DFT results

Q: What does SCAN+rVV10 give for RbSrSb in P63/mmc?
A: The volume per atom is 36 Å³/atom.

Task: estimate the r2SCAN result for alpha-PbO2-type SnO2 in Pbcn.
Answer: volume per atom 12 Å³/atom
Experimentally, SnO2 (P42/mnm) has a volume of 11.91 Å³/atom (diffraction).

Task: estimate the r2SCAN+rVV10 result for CdPbCs<sub>2</sub>Br<sub>6</sub> in Fm-3m.
Answer: volume per atom 37 Å³/atom

Task: estimate the PBEsol result for Hf3TaCu4 in P4/mmm.
Answer: volume per atom 16 Å³/atom

Task: estimate the r2SCAN result for ZnPtNiCa<sub>2</sub> in Imm2.
Answer: volume per atom 20 Å³/atom

Q: What does Stillinger-Weber (force field) give for ZnHgCd<sub>3</sub>STe<sub>4</sub> in Cm?
A: The volume per atom is 31 Å³/atom.

Task: estimate the r2SCAN result for Ni<sub>2</sub>CaP<sub>2</sub> in P4/nmm.
Answer: volume per atom 14 Å³/atom

Task: estimate the HSE06 result for Ag<sub>2</sub>PtNiO<sub>4</sub> in P2/m (-3% uniaxial strain along [010]).
Answer: volume per atom 13 Å³/atom

Task: estimate the r2SCAN result for Pt<sub>6</sub>MnMo in P4/mmm.
Answer: volume per atom 15 Å³/atom

Task: estimate the r2SCAN result for YRb<sub>2</sub>F<sub>5</sub> in Pnma.
Answer: volume per atom 18 Å³/atom

Task: estimate the r2SCAN+rVV10 result for GaMnSr<sub>2</sub>Se<sub>5</sub> in Cmc2<sub>1</sub>.
Answer: volume per atom 25 Å³/atom

Q: What does r2SCAN give for Sn3GeSi6 in R3m?
A: The volume per atom is 25 Å³/atom.

Q: What does r2SCAN give for AgRuF<sub>6</sub> in P-31c (at 5 GPa)?
A: The volume per atom is 13 Å³/atom.

Task: estimate the r2SCAN+U result for SrMoP<sub>2</sub>O<sub>8</sub> in P-1.
Answer: volume per atom 14 Å³/atom

Q: What does r2SCAN give for Co<sub>3</sub>Si in Pnma?
A: The volume per atom is 11 Å³/atom.

Task: estimate the r2SCAN result for Ga<sub>12</sub>Mn in Im-3 (remark: doubtful).
Answer: volume per atom 17 Å³/atom

Q: What does SG4 give for Co3Ge4 in C2/m?
A: The volume per atom is 14 Å³/atom.

Task: estimate the r2SCAN+rVV10 result for GeSi<sub>2</sub>As<sub>3</sub> in Cmc2<sub>1</sub>.
Answer: volume per atom 23 Å³/atom

Task: estimate the r2SCAN result for Mo2FeNi3 in P63/mmc.
Answer: volume per atom 12 Å³/atom

Q: What does r2SCAN give for Bi<sub>4</sub>U<sub>3</sub>Y in Pm-3m?
A: The volume per atom is 34 Å³/atom.

Q: What does r2SCAN+U give for Ni<sub>3</sub>Cs<sub>4</sub>F<sub>10</sub> in Cmce?
A: The volume per atom is 18 Å³/atom.
Measurements on it find a volume of 18.05 Å³/atom (293 K, diffraction).

Task: estimate the r2SCAN+rVV10 result for Bi<sub>5</sub>Ba<sub>8</sub>Te in I-4.
Answer: volume per atom 42 Å³/atom

Q: What does HISS give for AlNiMoW in F-43m?
A: The volume per atom is 14 Å³/atom.

Task: estimate the r2SCAN result for CuTi<sub>3</sub>N in Cmcm.
Answer: volume per atom 13 Å³/atom

Q: What does r2SCAN give for monoclinic Pr1 S6 Tm3 in P21/m, #11?
A: The volume per atom is 23 Å³/atom.

Q: What does r2SCAN give for Ag2HgSiSe3S in P1?
A: The volume per atom is 25 Å³/atom.

Q: What does r2SCAN+rVV10 give for a random alloy of AgGa<sub>0.375</sub>In<sub>0.625</sub>Se<sub>2</sub> in I-42d?
A: The volume per atom is 26 Å³/atom.

Q: What does PET-OMat-S+D3(BJ) (machine-learned potential) give for arsenic triselenide (As<sub>2</sub>Se<sub>3</sub>) in C2/m?
A: The volume per atom is 23 Å³/atom.
As measured, As2Se3 (C2/m) has a volume of 23.13 Å³/atom (diffraction).

Task: estimate the OFR2 result for β-strontium cyanamide.
Answer: volume per atom 17 Å³/atom
When it is measured, the volume is 17.12 Å³/atom (293 K, diffraction).

Q: What does r2SCAN give for PtEuSbO<sub>6</sub> in P-31c?
A: The volume per atom is 13 Å³/atom.

Q: What does HSE06 give for NiWP in P-62m?
A: The volume per atom is 12 Å³/atom.

Task: estimate the PBEsol result for In3Pt2 in C2/m.
Answer: volume per atom 20 Å³/atom